{"compound": "La2ZnSnO6", "space_group": "R-3", "method": "r²SCAN+SOC", "valence spin splitting [meV]": 0.00, "valence spin splitting coefficient α [eV Å]": 0.00, "conduction spin splitting [meV]": 0.00, "conduction spin splitting coefficient α [eV Å]": 0.00}
{"compound": "Y2NiCu3Al4", "space_group": "P-4m2", "method": "DFT (r2SCAN)", "reflectance (450 nm) [%]": 42, "reflectance (550 nm) [%]": 48, "reflectance (633 nm) [%]": 65, "reflectance (650 nm) [%]": 68}
{"compound": "calcium lanthanum sulfide", "space_group": "Pnma", "method": "r²SCAN+rVV10", "hole mass (along c) [m_e]": 0.53, "hole mass (along b) [m_e]": 4.2, "hole mass (along a) [m_e]": 4.4}
{"compound": "Sc4Co", "space_group": "I41/amd", "method": "DFT (r2SCAN)", "resistivity times mean free path along worst axis [×10⁻¹⁶ Ω m²]": 25.1, "spin polarisation of current [%]": 30}
{"compound": "Cu6IO8Br", "space_group": "Fm-3m", "method": "hybrid DFT (HSE06)", "calculated band gap [eV]": 2.8}
{"compound": "Y2MgZn4Ga3", "space_group": "P-4m2", "method": "DFT (r2SCAN)", "states at the Fermi level [per eV per atom]": 0.29}
{"compound": "Ti6In2Ge", "space_group": "P-62m", "method": "DFT (r2SCAN)", "field gradient Vzz (In) [×10²¹ V/m²]": 17.9, "field gradient's asymmetry (In)": 0.03, "quadrupole coupling size (In) [MHz]": 335, "highest NQR line (In) [MHz]": 55.8, "field gradient Vzz (Ge) [×10²¹ V/m²]": -1.25, "field gradient's asymmetry (Ge)": 0.67}
{"compound": "Ag2OF2", "space_group": "C2/m", "system": "neutral missing Ag atom (VAg), 4i, frac. coords. 0.17 0 0.86, μ_Ag at the Ag-rich limit", "method": "DFT (r2SCAN)", "unrelaxed formation energy [eV]": 1.12}
{"compound": "MnPdN2", "space_group": "I-42d", "system": "uniaxial strain ε = -1.2% along [100]", "method": "WC", "density of states within about 0.2 eV of the Fermi level [states/eV per atom]": 0.762}
{"compound": "ZnMnSnSe4", "space_group": "Imma", "method": "DFT (r2SCAN)", "calculated band gap [eV]": 0.0}
{"compound": "Sr4Pd2Zn", "space_group": "Cm", "method": "DFT (r2SCAN)", "plasma frequency [eV]": 2.28, "rms Fermi velocity [×10⁵ m/s]": 3.71, "lowest plasma frequency [eV]": 2.06, "highest plasma frequency [eV]": 2.62}
{"compound": "MgNiGe2O6", "space_group": "C2/c", "system": "neutral missing O atom (VO)", "method": "r²SCAN+U", "change of the net moment by a vacancy [μB]": 0.00}
{"compound": "La2Nd2O4Se3", "space_group": "Amm2", "method": "DFT (r2SCAN)", "remark": "4f levels left out", "energy above hull [meV/atom]": 1, "density [g/cm³]": 6.35}
{"compound": "TiWS4", "space_group": "P1", "method": "r²SCAN+rVV10", "density [g/cm³]": 5.26, "energy above competing phases [meV/atom]": 88, "cohesive energy [eV/atom]": 5.40}
{"compound": "BiSc(BO3)2", "space_group": "R-3", "method": "strained cells' stresses (r²SCAN+rVV10)", "longitudinal modulus, as AMSET was given it [GPa]": 241}
{"compound": "La2CoSn", "space_group": "R3m", "method": "DFT (r2SCAN)", "lattice constant a [Å]": 4.618, "lattice constant c [Å]": 16.58, "density [g/cm³]": 7.407, "mean distance to the nearest neighbour [Å]": 2.894, "shortest distance from La to its first shell of neighbours [Å]": 3.054, "longest distance from La to its first shell of neighbours [Å]": 3.746}
{"compound": "CaRhAs", "space_group": "P213", "method": "DFT (r2SCAN)", "formation energy [eV/atom]": -1.0}
{"compound": "Ce3RhPt2InPb2", "space_group": "Amm2", "method": "DFT (r2SCAN)", "states at Fermi level with spin-orbit coupling [per eV per atom]": 1.08}
{"compound": "ZrNBr bilayer (space group No. 59)", "method": "r²SCAN+rVV10", "work of separation [J/m²]": 0.223, "shear stiffness [GPa/nm]": 15.8, "gap between the layers' outermost nuclei [Å]": 2.77}
{"compound": "Ca2Pt4GaGe3", "space_group": "P-4m2", "method": "DFT (r2SCAN)", "volume [Å³/atom]": 19}
{"compound": "Bi2(SeO3)2(SeO4)", "space_group": "C2/c", "method": "DFT (r2SCAN)", "thermal expansion at 300 K (a) [ppm/K]": 14.0, "thermal expansion at 300 K (b) [ppm/K]": 10.1, "thermal expansion at 300 K (c) [ppm/K]": 12.7}
{"compound": "rhombohedral bismuth triiodide", "expt.": "smallest direct gap = 1.96 eV (single crystal, spectroscopic ellipsometry)", "method": "hybrid DFT (HSE06)", "calculated least direct gap [eV]": 3.09}
{"compound": "BaAgFeF7", "space_group": "Cc", "method": "r²SCAN+U", "field gradient Vzz (Ag) [×10²¹ V/m²]": -17.0, "field gradient's asymmetry (Ag)": 0.08, "field gradient Vzz (Ba) [×10²¹ V/m²]": -11.5, "field gradient's asymmetry (Ba)": 0.40, "quadrupole coupling size (Ba) [MHz]": 65.5, "highest NQR line (Ba) [MHz]": 33.6}
{"compound": "NbPd6Ag", "space_group": "P4/mmm", "method": "DFT (r2SCAN)", "states at the Fermi level [per eV per atom]": 0.62}